Calculated properties

Formula & Space group & Theory & Result & observed \\
\hline
DyNi2Ge2 & I4/mmm & r²SCAN & E$_{hull}$ 0.0 meV/atom; density of states at the Fermi energy 0.61 per eV per atom; band value of the electronic specific heat coefficient 7.20 mJ/(mol K²); mass per unit volume 8.93 g cm⁻³ & - \\
Ba$_{5}$Ca & Cmmm, #65 & r²SCAN & E$_{hull}$ 1 meV/atom; crystal binding energy relative to isolated atoms 2.04 eV atom⁻¹; density of states at the Fermi energy 0.91 per eV per atom; band value of the electronic specific heat coefficient 12.84 mJ/(mol K²); mass per unit volume 3.24 g cm⁻³ & - \\
Lu$_{3}$Os$_{4}$Si$_{13}$ & Pm-3n, #223 & r²SCAN & E$_{hull}$ 113 meV/atom; crystal binding energy relative to isolated atoms 5.74 eV atom⁻¹; density of states at the Fermi energy 0.25 per eV per atom; band value of the electronic specific heat coefficient 11.6 mJ/(mol K²); mass per unit volume 8.27 g cm⁻³; formation enthalpy with spin-orbit coupling -0.424 eV atom⁻¹ & - \\
Hg$_{2}$AuInS$_{4}$ & I-42m, #121 & r2SCAN+rVV10 & E$_{hull}$ 106 meV/atom; crystal binding energy relative to isolated atoms 2.81 eV atom⁻¹; density of states at the Fermi energy 0.006 per eV per atom; band value of the electronic specific heat coefficient 0.120 mJ/(mol K²); mass per unit volume 7.07 g cm⁻³; formation enthalpy with spin-orbit coupling -0.284 eV atom⁻¹ & - \\
Ag$_{3}$In$_{4}$ & P6/mmm, #191 & r²SCAN & E$_{hull}$ 96 meV/atom; crystal binding energy relative to isolated atoms 2.57 eV atom⁻¹; density of states at the Fermi energy 0.36 per eV per atom; band value of the electronic specific heat coefficient 5.95 mJ/(mol K²); mass per unit volume 8.54 g cm⁻³ & - \\
Hf$_{4}$Zr$_{4}$In$_{3}$ & Immm, #71 & r²SCAN & E$_{hull}$ 47 meV/atom; crystal binding energy relative to isolated atoms 5.25 eV atom⁻¹; density of states at the Fermi energy 0.63 per eV per atom; band value of the electronic specific heat coefficient 16.4 mJ/(mol K²); mass per unit volume 9.60 g cm⁻³; formation enthalpy with spin-orbit coupling -0.216 eV atom⁻¹ & - \\
Ca3AuSn3Ge2 & P-62m & r²SCAN & E$_{hull}$ 69 meV/atom; crystal binding energy relative to isolated atoms 3.59 eV atom⁻¹; density of states at the Fermi energy 0.37 per eV per atom; band value of the electronic specific heat coefficient 7.92 mJ/(mol K²); mass per unit volume 6.13 g cm⁻³; formation enthalpy with spin-orbit coupling -0.569 eV atom⁻¹ & - \\
BaSrPd10 & Pmmm & r²SCAN & E$_{hull}$ 1 meV/atom; crystal binding energy relative to isolated atoms 4.11 eV atom⁻¹; density of states at the Fermi energy 0.88 per eV per atom; band value of the electronic specific heat coefficient 24.8 mJ/(mol K²); mass per unit volume 9.42 g cm⁻³ & - \\
La$_{4}$BiTe$_{2}$S & P2/m, #10 & r2SCAN+rVV10 & E$_{hull}$ 48 meV/atom; crystal binding energy relative to isolated atoms 5.27 eV atom⁻¹; density of states at the Fermi energy 0.50 per eV per atom; band value of the electronic specific heat coefficient 9.36 mJ/(mol K²); mass per unit volume 6.76 g cm⁻³; formation enthalpy with spin-orbit coupling -1.822 eV atom⁻¹ & - \\
Sc$_{4}$Mn$_{3}$Al$_{16}$ & P4/mmm, #123 & r²SCAN & E$_{hull}$ 101 meV/atom; crystal binding energy relative to isolated atoms 3.95 eV atom⁻¹; density of states at the Fermi energy 0.36 per eV per atom; band value of the electronic specific heat coefficient 19.8 mJ/(mol K²); mass per unit volume 3.29 g cm⁻³ & - \\
Fe$_{2}$TeSe$_{3}$ & Pm, #6 & r²SCAN & E$_{hull}$ 115 meV/atom; crystal binding energy relative to isolated atoms 3.41 eV atom⁻¹; density of states at the Fermi energy 0.29 per eV per atom; band value of the electronic specific heat coefficient 4.14 mJ/(mol K²); mass per unit volume 6.27 g cm⁻³; formation enthalpy with spin-orbit coupling -0.208 eV atom⁻¹ & - \\
MnCo3Si4 & R3 & r²SCAN & E$_{hull}$ 32 meV/atom; crystal binding energy relative to isolated atoms 4.93 eV atom⁻¹; density of states at the Fermi energy 0.07 per eV per atom; band value of the electronic specific heat coefficient 1.28 mJ/(mol K²); mass per unit volume 6.61 g cm⁻³ & - \\
VCrC & P2$_{1}$/c, #14 & r²SCAN & E$_{hull}$ 121 meV/atom; crystal binding energy relative to isolated atoms 5.54 eV atom⁻¹; density of states at the Fermi energy 0.42 per eV per atom; band value of the electronic specific heat coefficient 3.00 mJ/(mol K²); mass per unit volume 6.09 g cm⁻³ & - \\
Sr$_{2}$CrPd$_{3}$As$_{4}$ & P-4m2, #115 & r²SCAN & E$_{hull}$ 47 meV/atom; crystal binding energy relative to isolated atoms 3.88 eV atom⁻¹; density of states at the Fermi energy 0.50 per eV per atom; band value of the electronic specific heat coefficient 11.7 mJ/(mol K²); mass per unit volume 6.98 g cm⁻³ & - \\
Yb$_{2}$AmTaO$_{6}$ & P2$_{1}$/c, #14 & r²SCAN & E$_{hull}$ 90 meV/atom; crystal binding energy relative to isolated atoms 6.41 eV atom⁻¹; density of states at the Fermi energy 0.86 per eV per atom; band value of the electronic specific heat coefficient 20.2 mJ/(mol K²); mass per unit volume 10.49 g cm⁻³; formation enthalpy with spin-orbit coupling -3.285 eV atom⁻¹ & - \\
Y4Pd6Pt7 & Im-3m & r²SCAN & E$_{hull}$ 79 meV/atom; crystal binding energy relative to isolated atoms 5.61 eV atom⁻¹; density of states at the Fermi energy 0.33 per eV per atom; band value of the electronic specific heat coefficient 13.1 mJ/(mol K²); mass per unit volume 12.89 g cm⁻³; formation enthalpy with spin-orbit coupling -0.833 eV atom⁻¹ & - \\
HfZr$_{6}$Zn$_{5}$ & Immm, #71 & r²SCAN & E$_{hull}$ 76 meV/atom; crystal binding energy relative to isolated atoms 4.18 eV atom⁻¹; density of states at the Fermi energy 0.72 per eV per atom; band value of the electronic specific heat coefficient 20.4 mJ/(mol K²); mass per unit volume 7.62 g cm⁻³; formation enthalpy with spin-orbit coupling -0.197 eV atom⁻¹ & - \\
Ba$_{5}$Pd$_{2}$In & I4/mcm, #140 & r²SCAN & E$_{hull}$ 0.0 meV/atom; crystal binding energy relative to isolated atoms 3.09 eV atom⁻¹; density of states at the Fermi energy 0.63 per eV per atom; band value of the electronic specific heat coefficient 11.92 mJ/(mol K²); mass per unit volume 5.47 g cm⁻³ & - \\
ScNi$_{4}$Si & Cmmm, #65 & r²SCAN & E$_{hull}$ 5 meV/atom; crystal binding energy relative to isolated atoms 5.13 eV atom⁻¹; density of states at the Fermi energy 0.62 per eV per atom; band value of the electronic specific heat coefficient 8.76 mJ/(mol K²); mass per unit volume 6.82 g cm⁻³ & - \\
MnRu$_{5}$ & Cm, #8 & r²SCAN & E$_{hull}$ 30 meV/atom; crystal binding energy relative to isolated atoms 5.80 eV atom⁻¹; density of states at the Fermi energy 0.80 per eV per atom; band value of the electronic specific heat coefficient 11.34 mJ/(mol K²); mass per unit volume 11.52 g cm⁻³ & - \\
BaSr$_{2}$In$_{4}$ & Immm, #71 & r²SCAN & E$_{hull}$ 38 meV/atom; crystal binding energy relative to isolated atoms 2.74 eV atom⁻¹; density of states at the Fermi energy 0.49 per eV per atom; band value of the electronic specific heat coefficient 8.05 mJ/(mol K²); mass per unit volume 5.24 g cm⁻³ & - \\
CaPd$_{2}$P$_{2}$ & P4/nmm, #129 & r²SCAN & E$_{hull}$ 94 meV/atom; crystal binding energy relative to isolated atoms 4.24 eV atom⁻¹; density of states at the Fermi energy 0.40 per eV per atom; band value of the electronic specific heat coefficient 4.70 mJ/(mol K²); mass per unit volume 6.07 g cm⁻³ & CaPd2P2 (I4/mmm): Sommerfeld coefficient 6.2 mJ/(mol K²) (by low-temperature heat capacity, on a single crystal) \\
MnCu$_{5}$Au$_{2}$ & I4/mmm, #139 & r²SCAN & E$_{hull}$ 88 meV/atom; crystal binding energy relative to isolated atoms 3.72 eV atom⁻¹; density of states at the Fermi energy 0.31 per eV per atom; band value of the electronic specific heat coefficient 5.84 mJ/(mol K²); mass per unit volume 11.81 g cm⁻³; formation enthalpy with spin-orbit coupling -0.032 eV atom⁻¹ & - \\
Sr2PdZnGa2 & Ibam & r²SCAN & E$_{hull}$ 63 meV/atom; crystal binding energy relative to isolated atoms 3.00 eV atom⁻¹; density of states at the Fermi energy 0.62 per eV per atom; band value of the electronic specific heat coefficient 8.76 mJ/(mol K²); mass per unit volume 5.51 g cm⁻³ & - \\
LaAuInGa$_{2}$ & Imm2, #44 & r²SCAN & E$_{hull}$ 12 meV/atom; crystal binding energy relative to isolated atoms 3.77 eV atom⁻¹; density of states at the Fermi energy 0.26 per eV per atom; band value of the electronic specific heat coefficient 3.05 mJ/(mol K²); mass per unit volume 8.85 g cm⁻³; formation enthalpy with spin-orbit coupling -0.696 eV atom⁻¹ & - \\
TiVCrMn & P4mm, #99 & r²SCAN & E$_{hull}$ 51 meV/atom; crystal binding energy relative to isolated atoms 4.08 eV atom⁻¹; density of states at the Fermi energy 0.83 per eV per atom; band value of the electronic specific heat coefficient 7.84 mJ/(mol K²); mass per unit volume 6.15 g cm⁻³ & - \\
Ti$_{6}$AlC$_{4}$ & Cmcm, #63 & r²SCAN & E$_{hull}$ 54 meV/atom; crystal binding energy relative to isolated atoms 6.49 eV atom⁻¹; density of states at the Fermi energy 0.41 per eV per atom; band value of the electronic specific heat coefficient 10.6 mJ/(mol K²); mass per unit volume 4.53 g cm⁻³ & - \\
NbIrSi & Pnma & r²SCAN & E$_{hull}$ 0.0 meV/atom; crystal binding energy relative to isolated atoms 7.01 eV atom⁻¹; density of states at the Fermi energy 0.19 per eV per atom; band value of the electronic specific heat coefficient 1.35 mJ/(mol K²); mass per unit volume 11.72 g cm⁻³; formation enthalpy with spin-orbit coupling -0.924 eV atom⁻¹ & - \\
TcOCl$_{2}$ & Immm, #71 & r2SCAN+rVV10 & E$_{hull}$ 76 meV/atom; crystal binding energy relative to isolated atoms 4.25 eV atom⁻¹; density of states at the Fermi energy 0.41 per eV per atom; band value of the electronic specific heat coefficient 3.92 mJ/(mol K²); mass per unit volume 4.13 g cm⁻³ & - \\
NbCu$_{3}$Zn$_{2}$ & P4/mmm, #123 & r²SCAN & E$_{hull}$ 58 meV/atom; crystal binding energy relative to isolated atoms 3.57 eV atom⁻¹; density of states at the Fermi energy 0.41 per eV per atom; band value of the electronic specific heat coefficient 5.82 mJ/(mol K²); mass per unit volume 8.66 g cm⁻³ & - \\
Ce$_{2}$Zn$_{17}$ & P6$_{3}$/mmc, #194 & r²SCAN & E$_{hull}$ 0.0 meV/atom; crystal binding energy relative to isolated atoms 2.01 eV atom⁻¹; density of states at the Fermi energy 0.34 per eV per atom; band value of the electronic specific heat coefficient 15.2 mJ/(mol K²); mass per unit volume 7.64 g cm⁻³ & Ce2Zn17 (R-3m): Sommerfeld coefficient 160 mJ/(mol K²) (linear term extracted from paramagnetic state above 5 TN, specific heat) \\
TaIrPd & Cmcm, #63 & r²SCAN & E$_{hull}$ 22 meV/atom; crystal binding energy relative to isolated atoms 6.97 eV atom⁻¹; density of states at the Fermi energy 0.32 per eV per atom; band value of the electronic specific heat coefficient 2.28 mJ/(mol K²); mass per unit volume 17.12 g cm⁻³; formation enthalpy with spin-orbit coupling -0.582 eV atom⁻¹ & - \\